Calculated properties

At the LDA level, CoSi (cobalt monosilicide) (space group C2/m) shows a calculated band gap of 0.00 eV.
At the r²SCANh level, La12Ag3InGe4S28 (space group P3) (no spin) shows a calculated band gap of 0.96 eV.
At the LDA level, the (110) surface plane of HfTi2C3 (space group I4/mmm) (13.3 Å film) shows a calculated band gap of 0.00 eV.
According to HSE06, a randomly mixed alloy of Cu0.75Ni0.25WO4 (space group P2/c) (remark: The cell didn't keep the structure that is given, since it was strained by 5%, so its values are those of a distorted form) has a calculated band gap of 3.15 eV.
At the r²SCAN level, Cu2CdGeTeS3 (space group Cm) shows a calculated band gap of 0.49 eV.
According to HSE06, ZnAs (space group P-1) has a calculated band gap of 0.00 eV. Measurements on ZnAs (Pbca) find a band gap of 0.9 eV (diffuse reflectance).
At the HSE06 level, Rb3LiV2F9 (space group C2/m) shows a calculated band gap of 0.00 eV.
According to HSE06, Zr4BBr6 (space group Pbam) has a calculated band gap of 0.00 eV.